{"compound": "CoIrGaAl", "space_group": "P4mm", "method": "r²SCAN", "magnitude of the Ga quadrupole coupling constant [MHz]": 4.30, "highest Ga NQR frequency [MHz]": 2.15, "principal component of the electric field gradient at the aluminum site [×10²¹ V/m²]": 0.20, "(Vxx − Vyy)/Vzz at the Al site": 0.00, "magnitude of the Al quadrupole coupling constant [MHz]": 0.694, "highest Al NQR frequency [MHz]": 0.208}
{"compound": "zinc-blende ZnSe", "space_group": "F-43m", "system": "+3% uniaxial strain along [111]", "method": "PBEsol+U", "computed band-gap energy [eV]": 1.19, "expt.": "unstrained ZnSe (F-43m): band gap 2.82 eV"}
{"compound": "mullite-type Bi2Ga4O9", "method": "HSE06", "enthalpy of formation [eV atom⁻¹]": -1.70}
{"compound": "Ba2CuGeSi2", "space_group": "Fmmm", "system": "neutral Ge-on-Si antisite defect, supercell of 24 atoms", "method": "r²SCAN+SOC", "electronic DOS in a window of about ±0.4 eV centered on the Fermi energy [states/eV per atom]": 0.303}
{"compound": "copper rhodium fluoride (Cu2RhF6)", "space_group": "Pnnm", "method": "r²SCAN", "remark": "may be too low, without LO-TO splitting", "upper limit of the phonon spectrum [cm-1]": 503}
{"compound": "ordered YHf0.5Ti1.5Ir2", "space_group": "C222", "method": "PBEsol", "atomic volume [A^3/atom]": 19.4}
{"compound": "titanium tantalum vanadium nitride (Ti2TaVN2)", "space_group": "P4mm", "method": "HSE06", "remark": "doubtful: it includes the strain energy of another functional's geometry", "enthalpy of formation [eV atom⁻¹]": -1.26}
{"compound": "tetragonal MgF2(100) deposited on tetragonal Si3Ge(112) [diamond structure (110)]", "method": "r²SCAN+rVV10 with HSE06 band edges", "valence band discontinuity ΔEv (positive if higher in MgF2) [eV]": -6.85, "conduction band discontinuity ΔEc (positive if higher in MgF2) [eV]": 1.96}
{"compound": "AuVF6", "space_group": "R-3", "system": "+3% uniaxial strain along [0001]", "method": "HSE06", "average strain perpendicular to the loading direction [%]": -1.007}
{"compound": "Cu4P2O9", "space_group": "Pnma", "method": "MACE-MPA-0 (machine-learned potential)", "atomic volume [A^3/atom]": 12.0, "expt.": "Cu4P2O9 (P-1): volume 11.21 Å³/atom (diffraction)"}
{"compound": "Ti2Rh8ZnIn3Ga2", "space_group": "I4/mmm", "method": "PBEsol", "atomic volume [A^3/atom]": 14.6}
{"compound": "C8H12CuN6O6", "space_group": "P-1", "method": "r²SCAN+rVV10", "atomic volume [A^3/atom]": 9.6, "expt.": "volume 10.09 Å³/atom (123 K, diffraction)"}
{"compound": "Ba(OH)I", "space_group": "Pnma", "method": "r²SCAN+rVV10", "atomic volume [A^3/atom]": 24.6}
{"compound": "Ca2PtAu3Sn4 intermetallic", "space_group": "P-4m2", "method": "r²SCAN", "Pt 5d PDOS per atom integrated over occupied states": 9.2, "EF-referenced center of mass of the occupied Pt 5d partial DOS [eV]": -3.18, "Au 5d PDOS per atom integrated over occupied states": 9.7, "EF-referenced center of mass of the occupied Au 5d partial DOS [eV]": -5.20, "Sn 5s PDOS per atom integrated over occupied states": 1.6, "EF-referenced center of mass of the occupied Sn 5s partial DOS [eV]": -7.60}
{"compound": "mercury cadmium sulfide (Hg2CdS3)", "space_group": "Imm2", "system": "temperature: 300", "method": "r²SCAN", "lattice contribution to the c-axis thermal conductivity at 300 K from Boltzmann transport theory at the r2SCAN level [W/(m·K)]": 0.74}
{"compound": "C14H12O8SZn", "space_group": "P2/c", "method": "r²SCAN+rVV10", "n-type DOS effective mass [m_0]": 8.0, "effective DOS Nc (T = 300 K) [cm^-3]": 5.7e+20, "energy separation to the next conduction band [eV]": 0.00, "hole effective mass [m_0]": 6.0, "hole DOS effective mass [m_0]": 9.4, "effective valence band density of states (300 K) [cm^-3]": 7.3e+20}
{"compound": "LaAu2", "space_group": "I41/amd", "method": "r²SCAN", "wavelength of the dip in reflectivity [nm]": 690, "R_min at the reflectivity dip [%]": 48}
{"compound": "C6H8Li2O10S2", "space_group": "P-1", "method": "r²SCAN+rVV10", "n-type DOS effective mass [m_0]": 13, "effective DOS Nc (T = 300 K) [cm^-3]": 1.2e+21, "energy separation to the next conduction band [eV]": 0.00, "hole effective mass [m_0]": 12, "hole DOS effective mass [m_0]": 10, "effective valence band density of states (300 K) [cm^-3]": 8.5e+20}
{"compound": "thallium manganese tin fluoride (Tl3Mn2SnF9)", "space_group": "P-3m1", "method": "r²SCAN+U", "Sn 5s PDOS per atom integrated over occupied states": 1.8, "occupied Sn 5s band center relative to the valence band maximum [eV]": -3.81, "Sn 5p PDOS per atom integrated over occupied states": 0.7, "occupied Sn 5p band center relative to the valence band maximum [eV]": -5.74, "F 2p PDOS per atom integrated over occupied states": 5.7, "occupied F 2p band center relative to the valence band maximum [eV]": -4.68}
{"compound": "Pt3TeS8", "space_group": "R-3m", "method": "r²SCAN+rVV10", "atomic volume [A^3/atom]": 21.0}
{"compound": "Li4(OH)3Cl", "space_group": "P21/m", "system": "holes", "method": "r²SCAN + SOC", "remark": "The holes are so heavy that they may hop rather than move in bands, which the calculation assumes", "thermopower S with 1e+18 carriers/cm³ at 300 K [uV/K]": 756, "thermopower S with 1e+19 carriers/cm³ at 300 K [uV/K]": 558, "thermopower S with 1e+20 carriers/cm³ at 300 K [uV/K]": 361, "thermopower S with 1e+21 carriers/cm³ at 300 K [uV/K]": 179}
{"compound": "FrMn(SeO4)2", "space_group": "C2/m", "method": "r²SCAN+U", "distance between the nearest selenium and oxygen atoms [Å]": 1.62, "distance between the nearest manganese and oxygen atoms [Å]": 1.95, "distance between the nearest francium and oxygen atoms [Å]": 3.23}
{"compound": "barium aluminum tin sulfide (BaAl2SnS6)", "space_group": "C2/c", "method": "HSE06", "computed minimum direct band gap [eV]": 1.57, "computed Eg (with SOC) [eV]": 1.54, "computed spin-orbit-corrected direct band-gap energy [eV]": 1.54}
{"compound": "Ta4W3Mn intermetallic", "space_group": "P4/mmm", "method": "r²SCAN", "width of the energy range where the principal components of Re ε differ in sign [eV]": 0.00, "⟨ε2^inter⟩ (800–2500 nm)": 32}